{"formula": "IrBa2O4", "sg": "I4/mmm", "xc": "DFT-r2SCAN", "bandgap calculated with spin–orbit coupling (SOC) [eV]": 0.00, "experiment": "IrBa2O4 (I4/mmm): band gap = 0.11 eV (film, 295 K, optical absorption edge)"}
{"formula": "LaAu2Al", "sg": "Pnma", "xc": "DFT-r2SCAN", "bandgap calculated with spin–orbit coupling (SOC) [eV]": 0.00}